By experiment, one obtains for CuYO2 (delafossite, R-3m, hexagonal axes, Z = 3) a unit cell volume of 185 Å³.
Measurements on NaCd4As3 (R-3m, hexagonal axes, Z = 3, 200 K, diffraction) yield a unit cell volume of 579 Å³.
By experiment, one obtains for CuCo2O4 (spinel, Fd-3m, 56 atoms per cell) a unit cell volume of 522 Å³.
Measurements on FeSe2 (Pa-3, Z = 4) yield a unit cell volume of 193 Å³.